Computed values

Y3Cu4Si4 (Immm, No. 71) by r²SCAN => volume-normalized absorption cross section of a small nanosphere in water (400–700 nm) 12 μm²/μm³, volume-normalized absorption cross section of a small nanosphere in water (700–1350 nm) 4.9 μm²/μm³
InSbSe3 (P3m1, No. 156), nanosheet, 1L by r²SCAN+D3(BJ) => cleavage energy 0.33 J m⁻²
SrLaCuTe2Se (Cmcm, No. 63) by r²SCAN+rVV10 => incompressibility 46 GPa
YIr2In7 (I4/mmm, No. 139) by r²SCAN => mean Y Bader volume 16.9 Å3, mean Ir Bader volume 25.3 Å3, mean In Bader volume 22.6 Å3
Mg3MoO6 (R3, No. 146), without spin polarization by r²SCAN+U => average volume per atom 10.5 Å^3/atom
Ca5Ag2Au (I4/mcm, No. 140) by r²SCAN => product of resistivity and electron mean free path along the least favourable axis 25.6 ×10⁻¹⁶ Ω m²
Mg2GeSiN4 (Pmn21), (010) surface, 11.4 Å film by r²SCAN => E_surf 1.54 J m⁻²
CaPd2Al3 (P6/mmm, No. 191) by r²SCAN => product of resistivity and electron mean free path along the least favourable axis 22.2 ×10⁻¹⁶ Ω m²
GaAs, V_As-Si_As by HSE => (2+/0) transition level above the valence band 0.29 eV, (2+/0) transition level below the conduction band 1.06 eV, (0/2-) transition level above the valence band 1.04 eV, (0/2-) transition level below the conduction band 0.31 eV
Sm3SiS6Cl (P21) by r²SCAN (remark: 4f moments left out) => net magnetic moment μ 0.00 Bohr magnetons per atom
BaGaH5 (P2_1, No. 4) by r²SCAN => wavenumber of the most intense infrared band 622 cm-1, maximum IR mode intensity 1739 km/mol, sum of IR intensities 10275 km/mol, highest polar LO phonon frequency 2013 cm-1
Ca(OH)2 (P-3m1, No. 164) by r²SCAN+D4 => C33 50.8 GPa, C44 13.9 GPa, C66 37.9 GPa [lab value: C33 = 32.6 GPa (portlandite), C44 = 11.4 GPa (single crystal, Brillouin scattering), C66 = 35 GPa (single crystal, Brillouin scattering)]
tetragonal Ba4As2O (001) covered by trigonal La2O3 (01-11) by r²SCAN+rVV10 => work of separation 0.557 J m⁻², shortest distance across the interface 2.66 Å, interface dipole Δ -0.0545 eV
C20H12FeN8Pd (P-1, No. 2), (-111) face, terminated by H over H (out of CH), half a layer of N, half a layer of C, C, half a layer of N, C (out of CH), CH2 and C by r²SCAN+rVV10 => E_surf 0.35 J m⁻²
NaCl-type MnN, (100) face by r²SCAN => vacuum work function 3.75 eV
CaTaNi10 (Pmmm, No. 47) by r²SCAN => net magnetic moment μ 0.30 Bohr magnetons per atom